Computed values

Calculations on RbAu2In2 (C2/m) with r2SCAN yield a ρλ figure of merit along the worst transport axis of 28.4 ×10⁻¹⁶ Ω m².

Calculations on Ca$_{2}$LaIr$_{9}$ (R$\bar{3}$m, rhombohedral) with r2SCAN yield a DOS at E$_{F}$ with SOC of 0.99 per eV per atom and a cohesive energy per atom with spin-orbit coupling (SOC) of 5.90 eV per atom.

With HSE06, we obtain for negative charge carriers (e⁻) in α-dibismuth trimolybdenum dodecaoxide a S (600 K, doping 1e+18 cm⁻³) of -715 μV/K, a S (600 K, doping 1e+19 cm⁻³) of -517 μV/K, a S (600 K, doping 1e+20 cm⁻³) of -320 μV/K and a S (600 K, doping 1e+21 cm⁻³) of -131 μV/K.

With HSE06+D3(BJ), we obtain for HgGaI$_{4}$ (P$\bar{1}$, triclinic) a lowest Γ-point phonon frequency excluding acoustic modes (imaginary reported as negative) of 15.13 cm⁻¹.

Calculations on monolayer TiS3 on NiSi2(111) with r2SCAN+rVV10 (remark: the sheet didn't stay whole) yield an unrelaxed separation energy per unit area of 1.535 J/m², an interlayer spacing at the contact of 2.279 Å and a WF of the contact of 4.760 eV.

With HSE06, we obtain for C on O's site next to Mo on In's site in bixbyite In2O3 (Ia-3) (remark: C_O–Mo_In(+6) has rearranged away from the named sites; C_O–Mo_In(+6) may not be converged; the host may rearrange around C_O–Mo_In(+6); a level of C_O–Mo_In may be missing) a (6+/3+) charge transition level above the VBM of 1.20 eV and a (6+/3+) charge transition level below the CBM of 1.41 eV.

With r2SCAN+rVV10, we obtain for MgO(100)/SnSe(010) [Cmcm], coincidence cell 2 a work of separation per unit area of 0.424 J/m², a shortest interfacial contact distance of 3.09 Å and an interface dipole Δ of -0.204 eV.

With HSE06, we obtain for MgLaSn$_{2}$ (P4/mmm, tetragonal) an average DOS within approximately ±0.2 eV of the Fermi level of 0.551 states/eV per atom, a G$_{Hill}$ of 29.40 GPa, a Hill-averaged Young's modulus of 74.98 GPa, an elastic stiffness constant C$_{11}$ of 78.14 GPa, an elastic stiffness constant C$_{12}$ of 40.97 GPa and an elastic stiffness constant C$_{13}$ of 39.65 GPa.

Calculations on Cu(111) on MgAl2O4(001) (spinel structure) with r2SCAN+rVV10 with HSE06 band edges yield an electron barrier height of 3.35 eV.

Calculations on Cu$_{3}$Fe$_{3}$Sc$_{5}$CrO$_{15}$ (P31m, trigonal) with r2SCAN+U+rVV10 yield a modulus of rigidity of 51 GPa and a modulus of elasticity in tension of 138 GPa.

Calculations on Ba$_{6}$NiAu (P$\bar{3}$1c, trigonal) with PBEsol yield a V/N of 47 Å3/atom.

With r2SCAN+U, we obtain for Mn15O20Br6 (Fm-3m) a nearest-neighbour Mn–O distance of 1.90 Å and a nearest-neighbour Mn–Br distance of 2.83 Å.

With r2SCAN, we obtain for La$_{2}$Pt$_{3}$AgZn$_{4}$ (P$\bar{4}$m2, tetragonal) a mean Bader charge on lanthanum atoms of 1.65 e, a mean Bader charge on platinum atoms of -1.31 e, a mean Bader charge on silver atoms of -0.29 e and a mean Bader charge on zinc atoms of 0.23 e.

Calculations on CaYb$_{2}$SbBr$_{3}$ (P4/mmm, tetragonal) with r2SCAN+rVV10 yield a magnitude of e²qQ/h at the Sb site of 0.066 MHz and a highest pure quadrupole resonance frequency of antimony of 0.020 MHz.

Calculations on PdAuZnIn (F-43m) with r2SCAN yield a real permittivity ε′ at 633 nm of -4.5 and an imaginary part of the dielectric constant at a wavelength of 633 nm of 3.6.

Calculations on CaAuP (P6$_{3}$/mmc, hexagonal) with PBEsol yield a V/N of 20 Å3/atom. Experimentally, it has a volume of 20.47 Å³/atom (diffraction).

Calculations on rubidium metaarsenite (Pbcm, orthorhombic) (at 300 K) with r2SCAN yield a 100 × F$_{cubic}$/F$_{harmonic}$ at classical thermal displacements of 18, a four-phonon scattering as a percentage of all scattering of heat-carrying phonons of 21 and a percent of lattice heat conduction due to interband phonon tunneling of 9.

With r2SCAN, we obtain for yttrium replacing calcium in CaAl$_{3}$Ge (P1, triclinic) (1 in 5) an average DOS within approximately ±0.4 eV of the Fermi level of 0.389 states/eV per atom.

Calculations on β-FeMoO4 (C2/m) with r2SCAN+U+rVV10 yield a net spin moment of 0.0 Bohr magnetons per atom.

Calculations on anti-bixbyite zinc nitride with r2SCAN yield a V$_{zz}$(Zn) of 8.05 ×10²¹ V/m², an electric field gradient asymmetry η at the zinc nucleus of 0.80, a magnitude of e²qQ/h at the Zn site of 23.8 MHz and a highest pure quadrupole resonance frequency of zinc of 6.49 MHz.

Calculations on V6PtAu (Pm-3) with r2SCAN yield a L* value of 84, a CIELAB red-green coordinate a* of -1, a b* (CIELAB color) of 3 and a metric chroma C*$_{ab}$ of 3.

With r2SCAN+rVV10, we obtain for SrAu$_{2}$Te$_{2}$ (P$\bar{3}$m1, trigonal) a single-axis rms displacement u$_{rms}$ (Sr, 298 K) of 0.114 Å, a single-axis rms displacement u$_{rms}$ (Au, 298 K) of 0.144 Å and a single-axis rms displacement u$_{rms}$ (Te, 298 K) of 0.128 Å.

Calculations on SrSnN$_{2}$ (I$\bar{4}$2d, tetragonal) with rev-vdW-DF2 yield a ΔH$_{f}$ of -0.4 eV per atom.

With r2SCAN, we obtain for YTiSi$_{3}$ (P6$_{3}$/mmc, hexagonal) an interband contribution to ε$_{2}$ at 3 eV of 18 and an interband contribution to ε$_{2}$ at 5 eV of 11.